tetragonal scandium magnesium silicide Sc₂MgSi₂ (P4/mbm) by r2SCAN+rVV10 → average volume per atom 18.6 Å³/atom
trigonal cesium sodium magnesium antimonide CsNaMg₂Sb₂ (P3̄m1) by r²SCAN → average volume per atom 32.6 Å³/atom
rock-salt ytterbium arsenide by r²SCAN → average volume per atom 24.4 Å³/atom [experiment: volume = 23.12 Å³/atom (diffraction)]
Ba2AuN (Cmcm) by vdW-DF3-opt2 → average volume per atom 27.0 Å³/atom